Ni2Rh3Pt [C2/m, no. 12] | DFT (r2SCAN) | energy above the hull (EAH): 45 meV atom⁻¹ | cohesive energy: 5.22 eV per atom | DOS at E_F: 1.16 per eV per atom | bare linear specific-heat coefficient γ_b: 16.38 mJ/(mol K²) | density: 13.04 g/cm3 | formation enthalpy with spin-orbit coupling: -0.007 eV per atom
Ba2Zn5Ge [Cmcm, no. 63] | DFT (r2SCAN) | energy above the hull (EAH): 106 meV atom⁻¹ | cohesive energy: 2.20 eV per atom | DOS at E_F: 0.57 per eV per atom | bare linear specific-heat coefficient γ_b: 10.80 mJ/(mol K²) | density: 5.94 g/cm3
Ti3NiRh2GaAl2 [Amm2, no. 38] | DFT (r2SCAN) | energy above the hull (EAH): 43 meV atom⁻¹ | cohesive energy: 5.16 eV per atom | DOS at E_F: 0.21 per eV per atom | bare linear specific-heat coefficient γ_b: 4.50 mJ/(mol K²) | density: 6.74 g/cm3
Sc6Sn2CO [Fm-3m, no. 225] | DFT (r2SCAN) | energy above the hull (EAH): 17 meV atom⁻¹ | cohesive energy: 5.39 eV per atom | DOS at E_F: 0.51 per eV per atom | bare linear specific-heat coefficient γ_b: 11.9 mJ/(mol K²) | density: 4.95 g/cm3 | formation enthalpy with spin-orbit coupling: -1.278 eV per atom
beta-SrCN2 [R-3m] | DFT (r2SCAN) | vibrational entropy at 50 K: 8.0 J/(mol K) | vibrational entropy at 100 K: 26.4 J/(mol K) | vibrational entropy at 200 K: 60.4 J/(mol K) | vibrational entropy at 298 K: 86.4 J/(mol K) | vibrational entropy at 600 K: 140.4 J/(mol K) | vibrational entropy at 1000 K: 185.6 J/(mol K)
CeRuPO [P4/nmm, no. 129] | DFT (r2SCAN) | energy above the hull (EAH): 0.0 meV atom⁻¹ | cohesive energy: 6.35 eV per atom | DOS at E_F: 0.64 per eV per atom | bare linear specific-heat coefficient γ_b: 6.00 mJ/(mol K²) | density: 7.37 g/cm3; vs expt.: Sommerfeld coefficient 76.8 mJ/(mol K²) (ZrCuSiAs type)
Cs5Tl9 [P-62m, no. 189] | DFT (r2SCAN) | energy above the hull (EAH): 0.0 meV atom⁻¹ | cohesive energy: 1.78 eV per atom | DOS at E_F: 0.46 per eV per atom | bare linear specific-heat coefficient γ_b: 15.3 mJ/(mol K²) | density: 6.89 g/cm3 | formation enthalpy with spin-orbit coupling: -0.235 eV per atom
Mo2Ni6Cu [P4_2/mnm, no. 136] | DFT (r2SCAN) | energy above the hull (EAH): 49 meV atom⁻¹ | cohesive energy: 4.78 eV per atom | DOS at E_F: 0.50 per eV per atom | bare linear specific-heat coefficient γ_b: 10.53 mJ/(mol K²) | density: 9.68 g/cm3
phosgenite (lead chlorocarbonate) (Pb2(CO3)Cl2) | DFT (r2SCAN) | vibrational entropy at 50 K: 50.4 J/(mol K) | vibrational entropy at 100 K: 115.2 J/(mol K) | vibrational entropy at 200 K: 204.0 J/(mol K) | vibrational entropy at 298 K: 263.2 J/(mol K) | vibrational entropy at 600 K: 380.0 J/(mol K) | vibrational entropy at 1000 K: 475.2 J/(mol K)
AlN (aluminum nitride) [Pbam, no. 55] | a learned potential, harmonic, at constant volume, without any electrons' part, on a structure that the potential relaxed and DFT didn't | harmonic heat capacity at 298 K by a learned potential: 29.6 J/(mol K); vs expt.: AlN (P63mc): heat capacity 29.2 J/(mol K)
CrPd3Au2 [Cmmm, no. 65] | DFT (r2SCAN) | energy above the hull (EAH): 1 meV atom⁻¹ | cohesive energy: 3.93 eV per atom | DOS at E_F: 0.78 per eV per atom | bare linear specific-heat coefficient γ_b: 10.98 mJ/(mol K²) | density: 13.49 g/cm3 | formation enthalpy with spin-orbit coupling: -0.170 eV per atom
Ba4PdTi2O10 [Cmce, no. 64] | DFT (r2SCAN) | molar heat capacity at constant volume at 50 K: 80 J/(mol K) | molar heat capacity at constant volume at 100 K: 172 J/(mol K) | molar heat capacity at constant volume at 200 K: 287 J/(mol K) | molar heat capacity at constant volume at 298 K: 343 J/(mol K) | molar heat capacity at constant volume at 600 K: 400 J/(mol K) | molar heat capacity at constant volume at 1000 K: 415 J/(mol K)
Sc2Ni2Zn [Immm, no. 71] | PBEsol+DMFT | γ: 8.095 mJ/(mol K²)
Cu2ZnSnSe2S2 [Fmm2, no. 42] | DFT (r2SCAN) | vibrational entropy at 50 K: 37.6 J/(mol K) | vibrational entropy at 100 K: 103.2 J/(mol K) | vibrational entropy at 200 K: 208.8 J/(mol K) | vibrational entropy at 298 K: 280.8 J/(mol K) | vibrational entropy at 600 K: 415.2 J/(mol K) | vibrational entropy at 1000 K: 516.0 J/(mol K)
Fe3NiPd12 [P4/mmm] | DFT (r2SCAN) | energy above the hull (EAH): 32 meV atom⁻¹ | cohesive energy: 4.35 eV per atom | DOS at E_F: 0.68 per eV per atom | bare linear specific-heat coefficient γ_b: 25.8 mJ/(mol K²) | density: 10.89 g/cm3
Sc5Pt4Zn [P4/mmm, no. 123] | DFT (r2SCAN) | energy above the hull (EAH): 16 meV atom⁻¹ | cohesive energy: 5.57 eV per atom | DOS at E_F: 0.50 per eV per atom | bare linear specific-heat coefficient γ_b: 11.7 mJ/(mol K²) | density: 9.99 g/cm3 | formation enthalpy with spin-orbit coupling: -1.120 eV per atom
Sr3ZnCoO6 [C2/c] | r2SCAN+U | molar heat capacity at constant volume at 50 K: 36 J/(mol K) | molar heat capacity at constant volume at 100 K: 103 J/(mol K) | molar heat capacity at constant volume at 200 K: 187 J/(mol K) | molar heat capacity at constant volume at 298 K: 226 J/(mol K) | molar heat capacity at constant volume at 600 K: 261 J/(mol K) | molar heat capacity at constant volume at 1000 K: 270 J/(mol K)
ZrMo3Se8 [R-3m, no. 166] | PBEsol+DMFT | γ: 23.89 mJ/(mol K²)
Cu4O3 [I41/amd] | DFT (r2SCAN) | V(300 K): 11.93 Å3/atom | density ρ at room temperature: 6.01 g/cm3 | B_static: 132 GPa | volumetric elastic modulus at 0 K: 129 GPa | volumetric elastic modulus at room temperature: 128 GPa | heat capacity C_p at room temperature: 140.7 J/(mol K); vs expt.: volume 12.09 Å³/atom (diffraction), density 6.04 g/cm³ (paramelaconite, tetragonal)
Bi2O2Se (bismuth oxyselenide) [I4/mmm, no. 139], at 2.5 GPa | DFT (r2SCAN) | lowest optical-branch frequency at the BZ center (negative for an imaginary mode): 47.77 cm^-1 | orientation-averaged linear thermal expansion coefficient α_L(300 K): 15.16 10⁻⁶/K | CTE perpendicular to c at room temperature: 13.85 10⁻⁶/K | CTE ∥ c at room temperature: 17.77 10⁻⁶/K | mean Gruneisen parameter ⟨γ⟩ (300 K): 2.160 | heat capacity at constant pressure (300 K): 114.70 J/(mol K); vs expt.: Bi2O2Se (I4/mmm) at ambient pressure: linear thermal expansion coefficient 28.2 10⁻⁶/K (along c, 298 to 398 K, X-ray diffraction)
GeC (germanium carbide) [P2_1/m, no. 11] | PET-MAD, harmonic, at constant volume, on a structure that the potential relaxed and DFT didn't | harmonic heat capacity at 298 K by a learned potential: 31.8 J/(mol K)
Sr2CaMgSe4 [P2/m, no. 10] | r2SCAN+rVV10 | molar heat capacity at constant volume at 50 K: 72.0 J/(mol K) | molar heat capacity at constant volume at 100 K: 144.8 J/(mol K) | molar heat capacity at constant volume at 200 K: 183.2 J/(mol K) | molar heat capacity at constant volume at 298 K: 192.0 J/(mol K) | molar heat capacity at constant volume at 600 K: 197.6 J/(mol K) | molar heat capacity at constant volume at 1000 K: 199.2 J/(mol K)
Hf4Fe3Co [Pmmm, no. 47] | PBEsol+DMFT | γ: 23.064 mJ/(mol K²)
Mn13Fe3 [Amm2] | DFT (r2SCAN) | energy above the hull (EAH): 45 meV atom⁻¹ | cohesive energy: 3.45 eV per atom | DOS at E_F: 0.62 per eV per atom | bare linear specific-heat coefficient γ_b: 23.2 mJ/(mol K²) | density: 6.64 g/cm3